With an estimate of Ce³⁺'s light (PBEsol ΔSCF and a learned potential's force constants), we obtain for Ba₅(PO₄)₃Cl (No. 176) a predicted Stokes shift ΔS of the Ce³⁺ activator of 0.26 eV and an estimated bandwidth of each component of the Ce³⁺ emission doublet at 300 K of 203 meV. Calculations on Li₂Sr₃Al₂ON₄ (No. 14) with an estimate of Ce³⁺'s light (r2SCAN+U ΔSCF and a learned potential's force constants) yield a predicted Stokes shift ΔS of the Ce³⁺ activator of 0.29 eV and an estimated bandwidth of each component of the Ce³⁺ emission doublet at 300 K of 223 meV.